Calculated properties

Mn2Se3 [P-3m1] by r2SCAN+rVV10 → formation energy relative to the convex hull 36 meV per atom, cohesive energy 3.75 eV atom⁻¹, D(E$_{F}$) 0.22 per eV per atom, unrenormalised electronic heat capacity coefficient 2.55 mJ/(mol K²), crystallographic density D$_{x}$ 5.48 g/cm³
SrNbNO$_{2}$ [P4mm] by r²SCAN → softest optical mode frequency at q = 0 (negative if unstable) 140.4 1/cm, Grüneisen γ(300 K) -0.168, C$_{p}$ at 300 K 98.40 J/(mol K), third-law entropy at 298.15 K 110.30 J/(mol K)
Pm$_{3}$Pd$_{20}$P$_{6}$ [Fm-3m] by first-order quasi-harmonic phonons in HSE06 (with r2SCAN's k-mesh correction) → average linear thermal expansion coefficient at 300 K (HSE06) 13.5 ppm/°C, mean α$_{L}$ (HSE06, 300–1000 K) 14.1 ppm/°C, mode-averaged Gruneisen parameter ⟨γ⟩ from HSE06 at T = 300 K 2.56, HSE06 thermal pressure coefficient at 300 K 6.40 MPa/K, K$_{R}$ (300 K, HSE06) 151.4 GPa, isobaric molar heat capacity at 300 K using the HSE06 hybrid functional 713 J/(mol K)
1T-molybdenum disulfide (MoS2), at a pressure of 2 GPa by PBEsol+DMFT → Sommerfeld coefficient 2.751 mJ/(mol K²)
Pt$_{3}$Ni [I4/mmm] by PBEsol+DMFT → Sommerfeld coefficient 23.668 mJ/(mol K²)
Gd$_{3}$CuSiS$_{7}$ [P6$_{3}$] by r²SCAN → 50 K vibrational entropy 36 J/(mol K), 100 K vibrational entropy 114 J/(mol K), 200 K vibrational entropy 253 J/(mol K), 298 K vibrational entropy 355 J/(mol K), 600 K vibrational entropy 551 J/(mol K), 1000 K vibrational entropy 702 J/(mol K)
Au$_{5}$Ge$_{2}$Sb$_{2}$ [C2/m] by r²SCAN → formation energy relative to the convex hull 101 meV per atom, cohesive energy 3.26 eV atom⁻¹, D(E$_{F}$) 0.39 per eV per atom, unrenormalised electronic heat capacity coefficient 8.37 mJ/(mol K²), crystallographic density D$_{x}$ 11.29 g/cm³, formation energy E$_{f}$ calculated with spin–orbit coupling (SOC) 0.066 eV atom⁻¹
Na$_{3}$MgP [P4/nmm] by r2SCAN, harmonic → ω$_{upper}$/ω$_{lower}$ of the lowest phonon gap (r2SCAN, 1 if none) 1, r2SCAN zero-point vibrational energy 29.1 meV per atom, entropy of lattice vibrations at 298 K at the r2SCAN level 183.5 J/(mol K)
YRu$_{2}$GeC [Cmcm] by r²SCAN → formation energy relative to the convex hull 0.0 meV per atom, cohesive energy 6.20 eV atom⁻¹, D(E$_{F}$) 0.47 per eV per atom, unrenormalised electronic heat capacity coefficient 5.50 mJ/(mol K²), crystallographic density D$_{x}$ 8.02 g/cm³
ScCoPdAl [F-43m], (110) surface, slab thickness = 6.5 Å by PBEsol+DMFT → Sommerfeld coefficient 9.916 mJ/(mol K²)
La$_{2}$PtAg$_{3}$ [Pmm2] by r²SCAN → formation energy relative to the convex hull 70 meV per atom, cohesive energy 4.22 eV atom⁻¹, D(E$_{F}$) 0.75 per eV per atom, unrenormalised electronic heat capacity coefficient 10.56 mJ/(mol K²), crystallographic density D$_{x}$ 9.08 g/cm³, formation energy E$_{f}$ calculated with spin–orbit coupling (SOC) -0.521 eV atom⁻¹
HfCo8 [I4/mmm] by PBEsol+DMFT → Sommerfeld coefficient 107.10 mJ/(mol K²)
Rh$_{6}$Zn$_{5}$P [Immm] by r²SCAN → formation energy relative to the convex hull 0.0 meV per atom, cohesive energy 4.17 eV atom⁻¹, D(E$_{F}$) 0.29 per eV per atom, unrenormalised electronic heat capacity coefficient 8.2 mJ/(mol K²), crystallographic density D$_{x}$ 10.3 g/cm³
RuIrGa2 [P4/mmm] by PBEsol+DMFT → Sommerfeld coefficient 2.924 mJ/(mol K²)
Ti$_{2}$Co$_{7}$ [Fmmm] by PBEsol+DMFT → Sommerfeld coefficient 80.154 mJ/(mol K²)
VBSe$_{3}$ [R-3] by r2SCAN+rVV10 → 50 K vibrational entropy 12.5 J/(mol K), 100 K vibrational entropy 44.5 J/(mol K), 200 K vibrational entropy 101.5 J/(mol K), 298 K vibrational entropy 142.0 J/(mol K), 600 K vibrational entropy 222.0 J/(mol K), 1000 K vibrational entropy 284.0 J/(mol K)
MgPd4Bi [C2/m] by r²SCAN → formation energy relative to the convex hull 61 meV per atom, cohesive energy 3.77 eV atom⁻¹, D(E$_{F}$) 0.44 per eV per atom, unrenormalised electronic heat capacity coefficient 6.24 mJ/(mol K²), crystallographic density D$_{x}$ 10.82 g/cm³, formation energy E$_{f}$ calculated with spin–orbit coupling (SOC) -0.338 eV atom⁻¹
Sc$_{2}$O$_{2}$(SeO$_{3}$) [P2$_{1}$/c] by r²SCAN → C$_{v}$(50 K) 20.0 J/(mol K), C$_{v}$(100 K) 58.4 J/(mol K), C$_{v}$(200 K) 117.6 J/(mol K), C$_{v}$(298 K) 149.6 J/(mol K), C$_{v}$(600 K) 184.0 J/(mol K), C$_{v}$(1000 K) 193.6 J/(mol K)
cubic iron germanide (FeGe) by r²SCAN → 50 K vibrational entropy 4.2 J/(mol K), 100 K vibrational entropy 18.2 J/(mol K), 200 K vibrational entropy 43.8 J/(mol K), 298 K vibrational entropy 61.8 J/(mol K), 600 K vibrational entropy 95.4 J/(mol K), 1000 K vibrational entropy 120.6 J/(mol K); vs experiment: standard entropy = 65.7 J/(mol K) (cubic B20, single crystal, 298 K, integration of measured specific heat)
Tl$_{6}$TeO$_{6}$ [R-3] by r²SCAN → 50 K vibrational entropy 124 J/(mol K), 100 K vibrational entropy 238 J/(mol K), 200 K vibrational entropy 393 J/(mol K), 298 K vibrational entropy 500 J/(mol K), 600 K vibrational entropy 711 J/(mol K), 1000 K vibrational entropy 874 J/(mol K)
Mo2TeSeS2 [P3m1] by r2SCAN+rVV10 → formation energy relative to the convex hull 56 meV per atom, cohesive energy 4.60 eV atom⁻¹, D(E$_{F}$) 0.07 per eV per atom, unrenormalised electronic heat capacity coefficient 0.96 mJ/(mol K²), crystallographic density D$_{x}$ 6.27 g/cm³, formation energy E$_{f}$ calculated with spin–orbit coupling (SOC) -0.701 eV atom⁻¹
AuCu3-type LuGa$_{3}$ by r2SCAN with the coupling to phonons → electronic specific heat coefficient γ calculated with r2SCAN 6.48 mJ/(mol K²); vs experiment: Sommerfeld coefficient = 8.52 mJ/(mol K²) (below 8 K, from the heat capacity, on a single crystal)
Ru2IrCo3Ni2 [Pmmm], -0.75% biaxial strain in the (001) plane by PBEsol+DMFT → Sommerfeld coefficient 80.64 mJ/(mol K²)
InVF$_{2}$ [R-3m] by r2SCAN+U+rVV10 → formation energy relative to the convex hull 211 meV per atom, D(E$_{F}$) 0.16 per eV per atom, unrenormalised electronic heat capacity coefficient 1.56 mJ/(mol K²), crystallographic density D$_{x}$ 4.59 g/cm³
Ta$_{2}$VWC$_{3}$ [Cm] by PBEsol+DMFT → Sommerfeld coefficient 5.579 mJ/(mol K²)
CeCr$_{2}$IO$_{8}$ [Cmmm] by r²SCAN → formation energy relative to the convex hull 244 meV per atom, cohesive energy 4.75 eV atom⁻¹, D(E$_{F}$) 0.16 per eV per atom, unrenormalised electronic heat capacity coefficient 4.6 mJ/(mol K²), crystallographic density D$_{x}$ 5.80 g/cm³, formation energy E$_{f}$ calculated with spin–orbit coupling (SOC) -1.835 eV atom⁻¹
Ca$_{2}$Au$_{3}$In [Fmmm] by r²SCAN → formation energy relative to the convex hull 57 meV per atom, cohesive energy 3.51 eV atom⁻¹, D(E$_{F}$) 0.46 per eV per atom, unrenormalised electronic heat capacity coefficient 6.48 mJ/(mol K²), crystallographic density D$_{x}$ 9.37 g/cm³, formation energy E$_{f}$ calculated with spin–orbit coupling (SOC) -0.715 eV atom⁻¹
Rb$_{3}$Mn$_{2}$Br$_{2}$Cl$_{5}$ [I4/mmm] by r2SCAN+U+rVV10 → 50 K vibrational entropy 92 J/(mol K), 100 K vibrational entropy 226 J/(mol K), 200 K vibrational entropy 406 J/(mol K), 298 K vibrational entropy 518 J/(mol K), 600 K vibrational entropy 725 J/(mol K), 1000 K vibrational entropy 876 J/(mol K)
BaGaSn$_{3}$ [I4mm] by r²SCAN → formation energy relative to the convex hull 61 meV per atom, cohesive energy 3.31 eV atom⁻¹, D(E$_{F}$) 0.37 per eV per atom, unrenormalised electronic heat capacity coefficient 4.35 mJ/(mol K²), crystallographic density D$_{x}$ 6.31 g/cm³, formation energy E$_{f}$ calculated with spin–orbit coupling (SOC) -0.380 eV atom⁻¹
Ba$_{2}$InSbO [P2$_{1}$/m] by r2SCAN+rVV10 → C$_{v}$(50 K) 60.0 J/(mol K), C$_{v}$(100 K) 92.0 J/(mol K), C$_{v}$(200 K) 112.5 J/(mol K), C$_{v}$(298 K) 118.5 J/(mol K), C$_{v}$(600 K) 123.0 J/(mol K), C$_{v}$(1000 K) 124.0 J/(mol K)
zinc-blende gallium nitride (GaN) [F-43m], at a pressure of 3 GPa by PBEsol → mean coefficient of linear thermal expansion at T = 300 K 3.454 ppm/°C, Grüneisen γ(300 K) 0.801, C$_{p}$ at 300 K 35.18 J/(mol K), third-law entropy at 298.15 K 32.46 J/(mol K); vs experiment: GaN (P63mc) at ambient pressure: linear thermal expansion coefficient = 5.6 10⁻⁶/K (single crystal, substrate), heat capacity = 36 J/(mol K), standard entropy = 36.4 J/(mol K) (at 298 K, by low-temperature heat-capacity calorimetry)
CaMg3Te4 [Pm-3m] by LDA → mean coefficient of linear thermal expansion at T = 300 K 19.09 ppm/°C, Grüneisen γ(300 K) 1.907, C$_{p}$ at 300 K 198.56 J/(mol K), third-law entropy at 298.15 K 324.24 J/(mol K)